| Formula | Space group | Theory | Estimated Ce³⁺ Stokes shift [eV] | Estimated PL linewidth of each Ce(III) doublet component at room temperature [meV] |
|---|---|---|---|---|
| LuYF6 | P-6 | an estimate of Ce³⁺'s light (PBEsol ΔSCF and a learned potential's force constants) | 0.25 | 204 |